Simulation summary

[DFT (r2SCAN)] InGa4Sn (P6/mmm): unsigned quadrupole coupling constant (QCC) of Ga = 38.0 MHz, highest zero-field quadrupole resonance frequency of the Ga nuclei = 19.0 MHz, principal EFG component V_zz at the Sn site = 2.27 ×10²¹ V/m², electric field gradient asymmetry η at the tin nucleus = 0.00
[mBEEF] Ba3Sr (Pmm2): calculated electronic band gap = 0.00 eV
[r2SCAN+rVV10] InSb0.111P0.889 (F-43m), random substitutional alloy: atomic volume = 26.4 A^3/atom
[rev-vdW-DF2] Ca4MgIn3 (R-3m): N(E) within ~0.2 eV of E_F = 0.485 states/eV per atom
[DFT (r2SCAN)] Hf2FeP (P21/m): largest sphere-integrated spin magnetic moment = 1.88 Bohr magnetons
[DFT (r2SCAN)] SrGeN (P4/nmm): real part of the dielectric constant at a wavelength of 633 nm = 0.29, imaginary part of the dielectric function at 633 nm = 1.7
[hybrid DFT (HSE06)] Mg3Pb4S7 (R-3m): calculated electronic band gap = 0.45 eV
[DFT (r2SCAN)] La8MgAl7O24 (Pm-3m): interband contribution to ε_2 at 3 eV = 0.01, interband contribution to ε_2 at 5 eV = 0.84
[DFT (r2SCAN)] Ba12IrPd6 (R-3): density of states at the Fermi energy = 0.71 per eV per atom
[r2SCAN+D3(BJ)-ATM] LaNbO4 (P2/c), on the lattice of LuNbO4: static ε_r = 17.1 [experiment: unstrained LaNbO4 (C2/c): static permittivity = 19.3 (powder, microwave dielectric measurement)]
[DFT (r2SCAN)] RbRuF6 (R-3m): energy above the convex hull = 0.0 meV atom⁻¹, energy of cohesion = 3.93 eV atom⁻¹, D_calc = 3.85 g cm⁻³
[DFT (r2SCAN)] Nb2MnCo9 (P4/mmm): density of states at the Fermi energy = 0.70 per eV per atom
[DFT (r2SCAN)] Sc4Mo12N21 (P-62m): calculated electronic band gap = 0.00 eV
[DFT (r2SCAN)] Mg6AuZn2 (P-3m1): atomic volume = 18.9 A^3/atom
[DFT (r2SCAN)] CuTaS2 (P63/mmc): dip position in the reflection spectrum = 460 nm, dip reflectance = 26 %
[DFT (r2SCAN)] WNi6Ga (P4/mmm), (101) surface, ending in half a plane of NiGa over 2 Ni: work function Φ = 4.61 eV
[DFT (r2SCAN)] VB3 (C2/m): average partial charge on vanadium by Bader partitioning = 1.28 e, average partial charge on boron by Bader partitioning = -0.43 e
[r2SCAN+U] TbFeO3 (Pnma), at 300 K: lattice thermal conductivity κ_L of an individual 100 nm crystallite along the a axis = 3.6 W m⁻¹ K⁻¹, b-axis κ_ph within one 100 nm crystallite = 3.8 W m⁻¹ K⁻¹, c-axis lattice thermal conductivity of a single 100 nm grain = 3.7 W m⁻¹ K⁻¹
[r2SCAN+rVV10] Ba5Bi2OSe (P4/mmm): modulus of elasticity in shear = 21.6 GPa, elastic modulus (E) = 54.0 GPa, Poisson's coefficient ν = 0.25, D_calc = 5.91 g cm⁻³, bulk modulus under hydrostatic loading = 36.5 GPa, A^U = 0.15
[DFT (r2SCAN)] BaAu4In2 (I4/mmm): bare plasma frequency ω_pl = 4.85 eV, square root of the mean-square Fermi velocity = 7.72 ×10⁵ m/s, resistivity–mean free path product (ρλ) = 17.2 ×10⁻¹⁶ Ω m², lowest plasma frequency ω_p = 4.61 eV, plasma frequency along the direction where it is highest = 4.96 eV, product of bulk resistivity and mean free path (ρ_0λ) along the optimal axis = 15.9 ×10⁻¹⁶ Ω m²
[PET-OMat-S (machine-learned potential)] UFeAl (P-62m): bulk modulus B_0 = 130 GPa
[r2SCAN with HSE06 band edges] BiScO3 (C2/c), Sn on Bi's site: ZPL energy for hole capture by the -1 charge state = 2.01 eV, reorganization energy for hole capture by the q = -1 defect = 1.04 eV, average phonon energy ⟨ħω⟩ for hole trapping at a defect of charge -1 = 40 meV, lower bound on the Huang–Rhys factor S for hole capture in charge state -1 = 26.3, classical barrier for nonradiative hole capture in charge state -1 = 0.22 eV, photoluminescence peak energy for radiative recombination of a valence-band hole with the defect in charge state -1 = 0.97 eV
[DFT (r2SCAN)] NiMgAs (F-43m) (remark: without LO-TO splitting): highest optical phonon frequency at Γ = 288 cm^-1
[DFT (r2SCAN)] Ba2BiGaO6 (Fm-3m): occupation n_5p per Ba atom = 5.9, occupied Ba 5p band center relative to the Fermi level = -10.16 eV, occupation n_6s per Bi atom = 1.0, occupied Bi 6s band center relative to the Fermi level = -8.93 eV, occupation n_6p per Bi atom = 1.2, occupied Bi 6p band center relative to the Fermi level = -4.10 eV